First-principles data

With HSE06 with spin–orbit coupling, we obtain for electrons in Zn3In2F8 in C2/m a S (600 K, doping 1e+18 cm⁻³) of -680 uV/K, a S (600 K, doping 1e+19 cm⁻³) of -482 uV/K, a S (600 K, doping 1e+20 cm⁻³) of -288 uV/K and a S (600 K, doping 1e+21 cm⁻³) of -117 uV/K.

With r2SCAN meta-GGA, we obtain for a (100) slab of diiron boride (Fe₂B) in I4/mcm (film 10.0 angstroms in thickness) an average DOS within approximately ±0.2 eV of the Fermi level of 0.450 states/eV per atom, a spin polarization near the Fermi level of -49.70 % and a largest local magnetic moment (spin contribution) of 2.880 μ_B.

With r2SCAN meta-GGA, we obtain for La₂AgGa₄Al₃ in P-4m2 (remark: metallic, and in good metals electrons carry most of the heat) a Pugh's ratio B/G of 1.85, a longitudinal wave speed c_L of 4.72 km s⁻¹, a shear sound velocity of 2.64 km s⁻¹, a v_m of 2.94 km s⁻¹, a θ_D of 320 K and a κ_ph,min of 0.74 W/m-K.

With r2SCAN+rVV10, we obtain for La₃SbI₃ in I4₁32 a cell volume per atom of 37.8 Å³/atom. When it is measured, the volume is 37.27 Å³/atom (diffraction).

Calculations on a (100) slab of Mg₇InSn₂ in I4/mmm (film 9.6 angstroms in thickness) with DFT (PBEsol) yield a workfunction of 3.66 eV.

Calculations on a (010) slab of Er₆CoBr₁₀ in P-1 (Br termination above Br and Er, from the bulk band edges) with r2SCAN+rVV10 (remark: 4f levels left out) yield a surface electron affinity of 3.79 eV.

Calculations on SrMgScPt₂ in I-4m2 with r2SCAN meta-GGA yield a lowest ω_opt(Γ) (< 0 if imaginary) of 89.85 cm⁻¹.

Calculations on Rb₄MnF₆ in R-3c with r2SCAN+U yield a mean atoms-in-molecules (AIM) basin volume for Rb of 25.6 Å^3, a mean atoms-in-molecules (AIM) basin volume for Mn of 9.8 Å^3 and a mean atoms-in-molecules (AIM) basin volume for F of 16.4 Å^3.

Calculations on ZrHf₃C₄ in Cmmm (in the ZrTa₃C₄ lattice) with r2SCAN meta-GGA yield a calculated VBM–CBM gap of 0.00 eV.

With GLLB-SC, we obtain for Ga₄AlInN₆ in Cmmm (under uniaxial strain of +1.6% in the [001] direction) a calculated VBM–CBM gap of 1.18 eV.

With r2SCAN meta-GGA, we obtain for SrLa₂Ir₉ in R-3m a Fermi-level DOS projected onto Sr 4d orbitals (per eV per Sr atom) of 0.27, a Fermi-level DOS projected onto La 5d orbitals (per eV per La atom) of 0.21, a Fermi-level DOS projected onto La 4f orbitals (per eV per La atom) of 0.049 and a Fermi-level DOS projected onto Ir 5d orbitals (per eV per Ir atom) of 0.85.

With r2SCAN meta-GGA, we obtain for Sc₃In₂GaN₆ in P3m1 (+2.25% [1-100]/[0001] shear strain) a strain energy E_s of 1.221 meV per atom and a shear stress of 1.216 GPa.

With r2SCAN+rVV10, we obtain for SrSn₃S₄ in Pm an average electron effective mass of 0.31 m_e.

With r2SCAN with spin–orbit coupling, we obtain for CsRb₂YCl₆ in P2₁/c a spin-splitting energy ΔE (VB) of 0.00 meV, a valence-band spin-splitting constant of 0.00 eV Å, a magnitude of the conduction-band spin splitting of 0.00 meV and a linear spin-splitting coefficient of the conduction band of 0.00 eV Å.

With r2SCAN+rVV10, we obtain for ScInCl₆ in C2 an energy cost of exfoliation per unit area (ΔE_exf) of 10.8 meV Å⁻², a per-atom exfoliation energy of 48 meV per atom, a single-layer ionisation potential of 8.55 eV and an electron affinity (EA) of a single layer of 4.49 eV.

With r2SCAN+rVV10, we obtain for C₁₀H₁₈CuN₄O₁₄P₄ in P-1 an E_f of -0.84 eV atom⁻¹.